Simulation summary

Crystal; Space group; System; observed; Functional; Average volume per atom [A^3/atom]
YLa2Al2; Cmmm; -; -; mBEEF; 30.7
La23HfAl72; P-6m2, #187; -; -; r2SCAN; 22.1
Ca8Cu2Zn; Cm, #8; -; -; r2SCAN; 32.3
C12H14Cl2N2O8; P-1, #2; -; volume 10.17 Å³/atom (120 K, diffraction); r²SCAN+rVV10; 9.8
YbMn6Ge6; Amm2, #38; -; -; r2SCAN; 15.6
Sc2MoAl2Ga; C2/m, #12; -; -; SCAN+rVV10; 17.7
Ba2Rh5Sb4; Fmmm; -; -; r2SCAN; 23.2
As2TeS2; Cmc21; -; -; optB86b-vdW; 26.7
RaCe2EuO6; Pmc21; -; -; r2SCAN; 16.7
AlCr4S8; F-43m, #216; -; -; r2SCAN; 18.5
ZrSiS4; I41/a, #88; -; -; SevenNet-l3i5 (machine-learned potential); 19.3
NbMoF6; Fm-3m, #225; -; -; PBEsol; 16.8
CaLaS2; P4/mmm, #123; -; -; PBEsol; 23.6
YCu2Si2; I4/mmm, #139; -; -; r²SCAN+rVV10; 15.4
Li6CuF12; R-3, #148; -; -; r2SCAN; 9.9
LaRhP; P-6m2, #187; -; -; PET-OMAD-S (machine-learned potential); 20.0
Sr4As2ClBr; Imma, #74; -; -; r2SCAN; 31.8
BaMnSnS4; Fdd2; -; volume 26.95 Å³/atom (diffraction); r²SCAN+rVV10; 27.0
GdCo12B6; R-3m, #166; -; -; r2SCAN; 9.8
Pb6SnO8; Fm-3m; -; -; PBEsol+D3(BJ); 17.3
GaPbBi2; Fm-3m; -; -; LDA; 27.0
Rh3Si5; P2/m, #10; non-spin-polarized; -; r2SCAN; 15.3
Nowotny chimney-ladder Mn15Si26; -; -; volume 12.18 Å³/atom (diffraction); PBE+D3; 11.6
CaYMg2; P4/mmm; -; -; r2SCAN; 29.4
SrCaIrAuIn4; P1, #1; -; -; r2SCAN; 24.0
Hf3RuRh2; P4/mmm, #123; under an applied pressure of 16 GPa; -; PBEsol; 15.6
RbPbNpO6; Imma; -; -; r2SCAN; 18.5
Y3Bi2S; P-3m1, #164; -; -; r²SCAN+rVV10; 27.5
CsCl-type TmCd; Pm-3m; -; volume 24.21 Å³/atom (diffraction); rev-vdW-DF2; 24.5
FrRhH4; C2/c, #15; -; -; r2SCAN; 17.4
sodium diselenide; P-1, #2; -; -; HSE06; 28.2
Ba2NiGe; R3m, #160; -; -; r²SCAN+rVV10; 35.3